Calculated properties

## Ag<sub>2</sub>AsS<sub>2</sub> (C2/m)
r2SCAN+rVV10 results
calculated band gap: 1.3 eV

## STe (P3<sub>1</sub>21)
PBE results
volume: 31 Å³ per atom

## 9R Li (R-3m), strained +1.12% in shear between [11-20] and [0001]
r2SCAN results
remark: doubtful
mean distance to the nearest neighbour: 3.084 Å
shortest distance from Li to its first shell of neighbours: 3.084 Å
longest distance from Li to its first shell of neighbours: 3.123 Å

## Al<sub>2</sub>Cu (P-3m1)
r2SCAN results
density of states within about 0.2 eV of the Fermi level: 0.251 states/eV per atom
mean Fermi velocity: 9.765 10⁵ m/s

## TiPd5 (Cmmm)
r2SCAN results
density: 10.81 g/cm³
energy above competing phases: -14 meV/atom
cohesive energy: 4.69 eV/atom
states at Fermi level: 0.47 per eV per atom

## Ca2SiO4 (Fddd)
an estimate of Ce³⁺'s light (PBEsol ΔSCF and a learned potential's force constants, scaled to measurement) results
estimated energy of Ce³⁺'s 5d-4f emission: 3.12 eV

## Ba<sub>2</sub>Sr (Cmmm)
PBEsol with the coupling to phonons results
Sommerfeld coefficient γ: 10.65 mJ/(mol K²)

## ORb<sub>2</sub> (P-3m1)
HSE06 with spin-orbit coupling results
excess of the least direct gap over the band gap by HSE06 with spin-orbit coupling: 0.36 eV
narrowing of HSE06's band gap by spin-orbit coupling: 0.00 eV

## CaHInSn (P3m1)
r2SCAN+rVV10 results
density: 5.04 g/cm³
energy above competing phases: 107 meV/atom
cohesive energy: 3.04 eV/atom

## YbAuSi (Imm2)
r2SCAN results
volume: 20 Å³ per atom
expt.: volume 19.49 Å³/atom (diffraction)

## B<sub>2</sub>NaRh<sub>2</sub> (P6<sub>2</sub>22)
r2SCAN results
calculated band gap: 0.0 eV

## Ba<sub>2</sub>NiO<sub>6</sub>W (P-3m1)
r2SCAN+U results
energy of formation: -2.5 eV per atom

## LiZnGa (P-6m2)
r2SCAN, from the optical spectrum results
plasma energy of the free electrons: 7.02 eV

## CGeSi<sub>2</sub> (P-4m2)
GFN1-xTB (tight binding) results
volume: 16 Å³ per atom

## AlMo<sub>2</sub>N (P6<sub>3</sub>/mmc)
r2SCAN results
volume: 13 Å³ per atom

## B<sub>2</sub>C<sub>6</sub>Ca (P6/mmm)
PBEsol, at 300 K with vibrations results
volume at 300 K with vibrations by PBEsol: 11.50 Å³ per atom

## ClFeO (Pmmn)
rVV10 results
remark: not the ground state
volume: 16 Å³ per atom
expt.: volume 16.47 Å³/atom (diffraction)

## Cu<sub>4</sub>K<sub>4</sub>S<sub>5</sub> (Cmmm)
r2SCAN results
density: 3.18 g/cm³
energy above competing phases: 55 meV/atom
cohesive energy: 3.40 eV/atom
states at Fermi level: 0.57 per eV per atom

## CaY2Al2 (Pmmn)
r2SCAN results
density: 3.08 g/cm³
energy above competing phases: 37 meV/atom
cohesive energy: 3.85 eV/atom
states at Fermi level: 0.70 per eV per atom

## LiBePO4 (Pc)
HSE06 results
calculated least direct gap: 8.48 eV

## C<sub>2</sub>NbSi (P-4m2)
r2SCAN results
resistivity times mean free path, ρλ (in the basal plane): 8.641 10⁻¹⁶ Ω m²
resistivity times mean free path, ρλ (along c): 12.82 10⁻¹⁶ Ω m²

## GePtSc (Pnma)
r2SCAN results
calculated band gap: 0.0 eV

## Cl<sub>6</sub>MnNaRb<sub>2</sub> (I4/m)
r2SCAN+U results
largest atomic moment: 3.78 μB
magnetisation: 0.17 T
lead of parallel spins over the best other order: 4 meV per magnetic atom

## NaPZn (R3m)
r2SCAN+rVV10 results
energy of formation: -0.4 eV per atom